DFT results

SevenNet-l3i5 (machine-learned potential) gives Sc₈AsPBi₆ [Immm] (under biaxial strain of -0.5% in the (100) plane) an average volume per atom of 25 Å³ per atom.
CHGNet 0.3.0+D3(BJ) (machine-learned potential) predicts that Al₂Te₃ [I4₁md] (uniaxially strained by +3.6% along [110]) has an average volume per atom of 32 Å³ per atom.
r2SCAN predicts that CdGeO3 [C2/c] has an average volume per atom of 13 Å³ per atom. As measured, CdGeO3 (C2/c) has a volume of 12.98 Å³/atom (diffraction).
r2SCAN predicts that Sn₂CoY [Immm] has an average volume per atom of 21 Å³ per atom.
r²SCAN+rVV10 predicts that C₁₅H₁₅F₃N₄O₂ [P1̄] has an average volume per atom of 9 Å³ per atom.
r2SCAN predicts that MnNi4Be2Ga [P4/nmm] has an average volume per atom of 10 Å³ per atom.
r2SCAN gives In₄AgTa₅ [P4/mmm] (at 4 GPa) an average volume per atom of 18 Å³ per atom.
HSE06 predicts that TaCu2 [Fmmm] has an average volume per atom of 14 Å³ per atom.
PET-OMAD-S (machine-learned potential) predicts that W₅Nb₄ [I4/mmm] (uniaxially strained by +3.6% along [110]) has an average volume per atom of 17 Å³ per atom.
r2SCAN predicts that In₇CuSr₂ [P4̄m2] has an average volume per atom of 27 Å³ per atom.
HSE06 predicts that Ta3CuAu2Zn6 [Cmmm] has an average volume per atom of 16 Å³ per atom.
r2SCAN gives Sn₆Au₄K [Fddd] an average volume per atom of 25 Å³ per atom. In experiments on it, the volume is 23.98 Å³/atom (293 K, diffraction).